Simulation summary

## Ba3ZrF10 (space group Cmcm)
HSE06 results
calculated band gap: 8.28 eV

## C26H36N2O2 (space group P-1)
HSE06 results
calculated band gap: 4.64 eV

## ordered HfPtZn0.5Hg0.5 (space group P-1)
HSE06 results
calculated band gap: 0.00 eV

## ordered In0.5Ga1.5Sb1.5As3.5 (space group R3m)
HSE06 results
calculated band gap: 0.00 eV

## C9H6FNO3Se (space group P-1), using the C9H6FNO3S cell parameters
r2SCAN+D3(BJ) results
calculated band gap: 3.17 eV

## YScSb2 (space group R-3m)
HSE06 results
calculated band gap: 0.00 eV

## C11H9FN2O2 (space group P-1)
r2SCAN+rVV10 results
calculated band gap: 3.39 eV

## SnPt2Se6 (space group C2/m), uniaxial [010] strain of +1%
HSE06+D3(BJ) results
calculated band gap: 0.93 eV

## C7H6N2O8 (space group C2)
HSE06 results
calculated band gap: 3.30 eV

## Zr3Ti2Ag (space group P4/mmm)
HSE06 results
calculated band gap: 0.00 eV

## KGdYCl4 (space group P1)
r²SCAN results
calculated band gap: 0.73 eV

## SrTeF6(100) surface (space group C2/m), 8.9 Å thick
HSE06 results
calculated band gap: 6.43 eV

## Sr3Y3ScS8 (space group R-3m)
HSE06 results
calculated band gap: 0.00 eV

## SrMgSn (space group P63mc)
r²SCAN results
calculated band gap: 0.00 eV

## BaMg2Si2 (space group I4/mmm)
LDA results
calculated band gap: 0.00 eV

## HfTaW2O8 (space group C2/m), using the HfTaTi2O8 cell parameters
r²SCAN results
calculated band gap: 0.00 eV

## Pb2SeS (space group P4/mmm), +4.5% shear strain between [001] and [110]
CAM-B3LYP results
calculated band gap: 3.00 eV
experiment: unstrained PbS0.5Se0.5 (alloy, Fm-3m): band gap 0.33 eV (300 K)

## ZrMn2 (space group I4/mmm), using the VMn2 cell parameters
HSE06 results
calculated band gap: 0.00 eV

## neodymium tantalate (NdTaO4) (space group C2/c)
HSE06 results
remark: 4f levels left out
calculated band gap: 5.67 eV

## RhSeBr (space group P3m1), using the RhTeBr cell parameters
HSE06 results
calculated band gap: 1.81 eV

## LiCaN (space group P42/mmc)
HSE03 results
calculated band gap: 1.86 eV

## Hf3RhCo2 (space group Cmmm), (100) surface, 4.5 Å film
r²SCAN results
calculated band gap: 0.00 eV

## Nb2Ru, (001) thin film, thickness of about 10 Å, with substitution of the outermost Nb by V
LDA results
calculated band gap: 0.00 eV

## stannite Cu2CdSiTe4, uniaxial [100] strain of -3%
sX-LDA results
calculated band gap: 1.24 eV

## Cu2BeGeSe3Te (space group Cm)
HSE06 results
remark: doubtful
calculated band gap: 0.43 eV

## Rb2NaU2O7 (space group Cmcm)
HSE06 results
calculated band gap: 2.76 eV

## Fe2NbS3 (space group P21/m)
HSE06 results
calculated band gap: 0.20 eV

## half-Heusler titanium nickel tin
r2SCAN+D3 results
calculated band gap: 0.55 eV

## Ba2Bi (space group I4/mmm)
r²SCAN results
calculated band gap: 0.00 eV

## RbCaNbS4 (space group P21/m)
r2SCAN+rVV10 results
calculated band gap: 2.34 eV

## ordered Cd0.2Zn0.8Se0.4Te0.6 (space group R3m), uniaxial [1-100] strain of -1%
r2SCAN-L results
calculated band gap: 0.49 eV

## Cu3Au-type MnNi3, (001) plane strained biaxially by -0.8%
HSE12s results
calculated band gap: 0.00 eV
experiment: unstrained MnNi3 (ordered fcc, Pm-3m): band gap 0 eV (metallic, no gap)